DFT results

1. tetragonal AuPtSr₄ (space group P4/mmm, No. 123): MACE-MPA-0 (machine-learned potential) C44 5.60 GPa, Voigt-Reuss-Hill Poisson ratio ν_VRH 0.322, longitudinal acoustic velocity (polycrystalline average) 2.768 km/s, speed of sound (shear waves, polycrystal) 1.417 km/s, Debye temperature ΘD from the average sound velocity 143.6 K
2. rhombohedral GaHgSbSe (space group R3m, No. 160): SG4 C44 20.01 GPa, Voigt-Reuss-Hill Poisson ratio ν_VRH 0.307, longitudinal acoustic velocity (polycrystalline average) 3.428 km/s, speed of sound (shear waves, polycrystal) 1.808 km/s, Debye temperature ΘD from the average sound velocity 196.8 K
3. TiRuAl3 (space group P3m1): SevenNet-l3i5 (machine-learned potential) C44 32.85 GPa, Voigt-Reuss-Hill Poisson ratio ν_VRH 0.377, longitudinal acoustic velocity (polycrystalline average) 6.117 km/s, speed of sound (shear waves, polycrystal) 2.717 km/s, Debye temperature ΘD from the average sound velocity 357.1 K
4. tetragonal GaLu₄Zn₃ (space group P4/mmm, No. 123): PET-OMAD-S (machine-learned potential) C44 51.52 GPa, Voigt-Reuss-Hill Poisson ratio ν_VRH 0.294, longitudinal acoustic velocity (polycrystalline average) 3.510 km/s, speed of sound (shear waves, polycrystal) 1.895 km/s, Debye temperature ΘD from the average sound velocity 231.3 K
5. In2Ga2AlSb5 (space group I-4m2): PET-OMAD-S (machine-learned potential) C44 30.10 GPa, Voigt-Reuss-Hill Poisson ratio ν_VRH 0.279, Vickers hardness (empirical model) 3.460 GPa, longitudinal acoustic velocity (polycrystalline average) 3.723 km/s, speed of sound (shear waves, polycrystal) 2.062 km/s, Debye temperature ΘD from the average sound velocity 217.8 K
6. tetragonal TiBa₂S₂Se₂ (space group I4/mmm, No. 139): PET-OMat-S (machine-learned potential) C44 16.92 GPa, Voigt-Reuss-Hill Poisson ratio ν_VRH 0.288, longitudinal acoustic velocity (polycrystalline average) 4.220 km/s, speed of sound (shear waves, polycrystal) 2.303 km/s, Debye temperature ΘD from the average sound velocity 253.8 K
7. tetragonal Cu₂ZrCa (space group P4/mmm, No. 123): SevenNet-l3i5 (machine-learned potential) C44 31.32 GPa, Voigt-Reuss-Hill Poisson ratio ν_VRH 0.338, longitudinal acoustic velocity (polycrystalline average) 4.582 km/s, speed of sound (shear waves, polycrystal) 2.267 km/s, Debye temperature ΘD from the average sound velocity 280.3 K
8. Pd2P (space group Fm-3m): LDA C44 46.63 GPa, Voigt-Reuss-Hill Poisson ratio ν_VRH 0.410, longitudinal acoustic velocity (polycrystalline average) 5.153 km/s, speed of sound (shear waves, polycrystal) 2.010 km/s, Debye temperature ΘD from the average sound velocity 276.7 K
9. CaIn2Bi2 (space group P63/mmc): MACE-MPA-0 (machine-learned potential) C44 15.31 GPa, Voigt-Reuss-Hill Poisson ratio ν_VRH 0.306, longitudinal acoustic velocity (polycrystalline average) 2.742 km/s, speed of sound (shear waves, polycrystal) 1.451 km/s, Debye temperature ΘD from the average sound velocity 147.0 K
10. tetragonal Mg₄Y₃Sr (space group P4/mmm, No. 123): PET-OMat-S (machine-learned potential) C44 31.12 GPa, Voigt-Reuss-Hill Poisson ratio ν_VRH 0.282, longitudinal acoustic velocity (polycrystalline average) 4.258 km/s, speed of sound (shear waves, polycrystal) 2.348 km/s, Debye temperature ΘD from the average sound velocity 252.7 K
11. rhombohedral AlIn₃O₆ (space group R3, No. 146): MACE-MPA-0 (machine-learned potential) C44 71.92 GPa, Voigt-Reuss-Hill Poisson ratio ν_VRH 0.301, longitudinal acoustic velocity (polycrystalline average) 6.383 km/s, speed of sound (shear waves, polycrystal) 3.403 km/s, Debye temperature ΘD from the average sound velocity 495.8 K
12. rhombohedral NiInF₆ (space group R-3, No. 148): PET-OMat-S (machine-learned potential) C44 42.65 GPa, Voigt-Reuss-Hill Poisson ratio ν_VRH 0.191, longitudinal acoustic velocity (polycrystalline average) 3.980 km/s, speed of sound (shear waves, polycrystal) 2.460 km/s, Debye temperature ΘD from the average sound velocity 338.2 K
13. tetragonal Au₄RhSc₅ (space group P4/mmm, No. 123): PET-OMat-S (machine-learned potential) C44 49.23 GPa, Voigt-Reuss-Hill Poisson ratio ν_VRH 0.358, longitudinal acoustic velocity (polycrystalline average) 3.999 km/s, speed of sound (shear waves, polycrystal) 1.882 km/s, Debye temperature ΘD from the average sound velocity 235.9 K
14. rhombohedral Y₂O₃ (space group R-3c, No. 167): r²SCAN C44 68.35 GPa, maximum phonon frequency at Γ (simulation cell) 585.9 cm-1, Voigt-Reuss-Hill Poisson ratio ν_VRH 0.304, longitudinal acoustic velocity (polycrystalline average) 6.790 km/s, speed of sound (shear waves, polycrystal) 3.601 km/s, Debye temperature ΘD from the average sound velocity 490.6 K [observed: Y2O3 (Ia-3): Poisson's ratio = 0.299 (polycrystal, 99.7% dense, ultrasonic), longitudinal speed of sound = 6.931 km/s (polycrystal, 99.7% dense, ultrasonic), transverse speed of sound = 3.67 km/s (polycrystal, 99.99% dense, ultrasonic pulse-echo); Y2O3 (cubic, Ia-3): Debye temperature = 465 K (single crystal)]
15. rhombohedral LiGeNO (space group R3m, No. 160): SevenNet-l3i5 (machine-learned potential) C44 31.53 GPa, Voigt-Reuss-Hill Poisson ratio ν_VRH 0.266, longitudinal acoustic velocity (polycrystalline average) 6.338 km/s, speed of sound (shear waves, polycrystal) 3.577 km/s, Debye temperature ΘD from the average sound velocity 530.8 K
16. cubic Na₂KP (space group Fm-3m, No. 225): PBEsol+D3(BJ) C44 25.02 GPa, Voigt-Reuss-Hill Poisson ratio ν_VRH 0.202, longitudinal acoustic velocity (polycrystalline average) 4.973 km/s, speed of sound (shear waves, polycrystal) 3.040 km/s, Debye temperature ΘD from the average sound velocity 360.2 K